compound  symmetry  functional  position of the strongest Raman peak [cm^-1]  area % of the strongest Raman peak  Raman scattering efficiency of the most intense mode [×10⁻⁹ per cm per sr]  total Raman scattering efficiency S [×10⁻⁹ per cm per sr]  directionally averaged high-frequency permittivity  measured
GaAlN2  I-42d, tetragonal  r2SCAN meta-GGA  653  37  42  110  4.80  Al0.5Ga0.5N (alloy, P63mc): electronic permittivity 4.4 (film, in the basal plane, infrared ellipsometry)